First-principles data

Q: What does hybrid DFT (HSE06) give for tetragonal AcCaCr₂O₈ in I-4m2?
A: The calculated band-gap energy is 1.67 eV.

Task: estimate the PET-MAD-S 1.6 (machine-learned potential) result for Y3Sc2AlN6 in P4/mmm.
Answer: frequency of the lowest Γ-point optical mode (negative values denote imaginary frequencies) -318.6 cm^-1

In the lab, Al0.5Ga0.5N (alloy, P63mc) shows an electronic permittivity of 4.4 (film, in the basal plane, infrared ellipsometry).
Task: estimate the DFT (r2SCAN) result for AlGaN2 in R3m (-1.6% biaxial strain in the (0001) plane).
Answer: frequency of the lowest Γ-point optical mode (negative values denote imaginary frequencies) 116.0 cm^-1, one-third of the trace of the high-frequency dielectric tensor 4.739, directionally averaged long-wavelength refractive index 2.177 and birefringence (ne − no) 0.019

Q: What does r2SCAN+rVV10 give for K3Sr2US6 in C2/m?
A: The VBM offset between the two spin channels is 0.62 eV and the energy separation between the spin-up and spin-down conduction band minima is 0.43 eV.

Q: What does DFT (r2SCAN) give for monoclinic Cr₂GeS₆Tl₂ in C2/m?
A: The principal component of the electric field gradient at the thallium site is -11.7 ×10²¹ V/m², the thallium electric field gradient (EFG) asymmetry parameter is 0.05, the principal component of the electric field gradient at the chromium site is 0.52 ×10²¹ V/m², the chromium electric field gradient (EFG) asymmetry parameter is 0.85, the magnitude of the Cr quadrupole coupling constant is 1.90 MHz and the maximum chromium nuclear quadrupole resonance (NQR) frequency is 1.06 MHz.

Task: estimate the r2SCAN with HSE06 band edges result for Ge on Ti's site in TiGe2O6 in C2/c (remark: further charges may be stable).
Answer: (0/+) charge transition level above the VBM 0.99 eV and (0/+) charge transition level below the CBM 4.13 eV

Task: estimate the HSE06+SOC result for conduction electrons in monoclinic CaSe₆Sr₅ in C2/m.
Answer: thermopower at 300 K for a doping level of 1e+18 cm⁻³ -485 μV/K, thermopower at 300 K for a doping level of 1e+19 cm⁻³ -290 μV/K, thermopower at 300 K for a doping level of 1e+20 cm⁻³ -118 μV/K and thermopower at 300 K for a doping level of 1e+21 cm⁻³ -27 μV/K

Task: estimate the DFT (r2SCAN) result for rhombohedral LaY in R-3m.
Answer: bulk modulus B0 32 GPa

Task: estimate the DFT (r2SCAN) result for the (103) tetragonal Co₂FePd₃ surface in P4/mmm.
Answer: work function φ 4.81 eV

Q: What does r2SCAN+U give for Pb2MgPuO6 in P21/c?
A: The principal component of the electric field gradient at the lead site is -13.5 ×10²¹ V/m², the lead electric field gradient (EFG) asymmetry parameter is 0.79, the principal component of the electric field gradient at the magnesium site is 1.13 ×10²¹ V/m², the magnesium electric field gradient (EFG) asymmetry parameter is 0.55, the magnitude of the Mg quadrupole coupling constant is 5.42 MHz and the maximum magnesium nuclear quadrupole resonance (NQR) frequency is 1.54 MHz.

Task: estimate the DFT (r2SCAN) result for FeRu3Al4 in I4/mmm.
Answer: modulus of rigidity 107 GPa, Young's modulus E 271 GPa, Poisson's coefficient ν 0.27, theoretical density 7.35 g/cc, bulk modulus of elasticity 195 GPa and universal elastic anisotropy (AU) 0.13

Task: estimate the r2SCAN+rVV10 result for orthorhombic Ag₄Se₄Sn in Cmcm.
Answer: theoretical density 6.35 g/cc

Task: estimate the DFT (r2SCAN) result for monoclinic CoNbPt₆ in C2/m.
Answer: volume 15.1 A^3/atom

Task: estimate the r2SCAN+rVV10 with HSE06 band edges result for Li on Zn's site in ZnBeTe2 in Pmn21 (in the growth that favours it most).
Answer: formation energy at the VBM for charge state 0 0.94 eV and formation energy at the VBM for charge state -1 1.00 eV

Q: What does SOGGA11 give for Heusler TaRu2Al in Fm-3m?
A: The volume is 14.7 A^3/atom.

Task: estimate the DFT (r2SCAN) result for melt-quenched amorphous Ni₀.₄₂W₀.₃₅B₀.₁₅P₀.₀₈ (remark: a learned potential made the glass; this method failed its lab check).
Answer: κ_tot(300 K) 4.79 W/(m K), electronic contribution to the thermal conductivity at 300 K 4.25 W/(m K) and κ_lat at T = 300 K 0.55 W/(m K)

Q: What does HSE06+BSE give for a sheet of SnPt2Se6 in P-31m (1 layer)?
A: The EB of the lowest-lying direct exciton is 0.672 eV and the first bright exciton energy EX is 1.798 eV.

Task: estimate the hybrid DFT (HSE06) result for the (010) surface of CaZnAs in C2/m (8.4 Å film).
Answer: surface ionisation energy 3.48 eV

Q: What does DFT (r2SCAN) give for tetragonal As₂LiPdSr in I-4m2?
A: The N(EF) is 0.26 per eV per atom.

Q: What does r2SCAN+rVV10 give for rhombohedral AsIr₃La₈Te₄ in R-3m?
A: The N(EF) is 0.57 per eV per atom.

Q: What does r2SCAN+U give for orthorhombic AlMn₂O₄ in Pnma?
A: The Bader partial charge averaged over Mn sites is 1.70 e, the Bader partial charge averaged over Al sites is 2.54 e and the Bader partial charge averaged over O sites is -1.48 e.

Q: What does r2SCAN+rVV10 with HSE06 band edges give for a native F interstitial (Fᵢ) in monoclinic F₃OV in P2₁/c?
A: The ZPL (h⁺ capture at q = -1) is 3.11 eV and the classical NMP hole-capture barrier (initial charge state -1) is 0.32 eV.

Task: estimate the r2SCAN+SOC result for AuSeO3 in P-1 (remark: The undoped crystal's own electrons and holes change the coefficient by 10 μV/K or more up to 10¹⁸ per cm³ at 900 K, and the second set's often at heavier doping and lower temperature too. Those values hang on the gap, and on giving electrons and holes the same relaxation time. r2SCAN usually makes a gap too narrow. HSE06 gives these bands a gap of 2.17 eV).
Answer: Seebeck coefficient along the maximum-conductivity direction at zero doping and T = 600 K -219 μV/K, Seebeck coefficient along the maximum-conductivity direction at zero doping and T = 900 K -124 μV/K, S (undoped, second-best conducting axis, 600 K) -3 μV/K, S (undoped, second-best conducting axis, 900 K) -3 μV/K, S (undoped, third-best conducting axis, 600 K) 61 μV/K and S (undoped, third-best conducting axis, 900 K) 50 μV/K

Task: estimate the r2SCAN+rVV10 with HSE06 band edges result for a native Sb interstitial (Sbᵢ) in chalcostibite CuS₂Sb (remark: further charges may be stable).
Answer: (+/3+) charge transition level above the VBM 0.62 eV, (+/3+) charge transition level below the CBM 1.00 eV, (−/+) charge transition level above the VBM 0.92 eV and (−/+) charge transition level below the CBM 0.69 eV

Task: estimate the DFT (r2SCAN) result for KLiYF5 in P21/c.
Answer: energy above hull (E_hull) 0.0 meV atom⁻¹, cohesive energy (E_coh) 5.18 eV atom⁻¹ and theoretical density 3.52 g/cc

Task: estimate the DFT (r2SCAN) result for tetragonal Cu₃Ge₄RhSr₂ in P-4m2.
Answer: volume 18.5 A^3/atom

Q: What does DFT (r2SCAN) give for rhombohedral IrMg₂O₆Zn in R3?
A: The single-crystal elastic constant C15 is 7.1 GPa.

Q: What does rev-vdW-DF2 give for rhombohedral GeInTe₃ in R-3?
A: The calculated band-gap energy is 0.31 eV.

Task: estimate the hybrid DFT (HSE06) result for a Nb atom occupying a Hf lattice site (NbHf) in monoclinic Hf₃O₈Sn in P2 (at (0, 0, 0), Wyckoff 1a).
Answer: (0/+) charge transition level above the VBM 3.97 eV, (0/+) charge transition level below the CBM 1.54 eV, (−/0) charge transition level above the VBM 4.79 eV and (−/0) charge transition level below the CBM 0.71 eV

Q: What does r2SCAN+rVV10 shifted to the HSE06 gap give for orthorhombic BiS₅SbSr₂ in Cmc2₁?
A: The calculated energy difference ΔE (absorption onset minus band gap) is 0.81 eV, the E_onset (direct absorption, α = 10/μm) is 1.97 eV, the α_direct at λ = 589 nm is 16 per μm and the photovoltaic efficiency limit of a 0.5 μm film from direct optical transitions is 10.9 %.

Task: estimate the DFT (r2SCAN) result for CaMg2Au4Zn in R-3m.
Answer: imaginary part of the interband dielectric function at 0.5 eV 64, imaginary part of the interband dielectric function at 0.75 eV 48, imaginary part of the interband dielectric function at 1 eV 45, imaginary part of the interband dielectric function at 1.25 eV 42, imaginary part of the interband dielectric function at 1.5 eV 29 and imaginary part of the interband dielectric function at 2 eV 16

Task: estimate the HSE06+SOC result for p-type conduction in sphalerite-type CdTe.
Answer: maximum S²σ/τ at 300 K 5.7 ×10¹⁰ W/(m K² s), maximum S²σ/τ at 600 K 16 ×10¹⁰ W/(m K² s) and maximum S²σ/τ at 900 K 31 ×10¹⁰ W/(m K² s)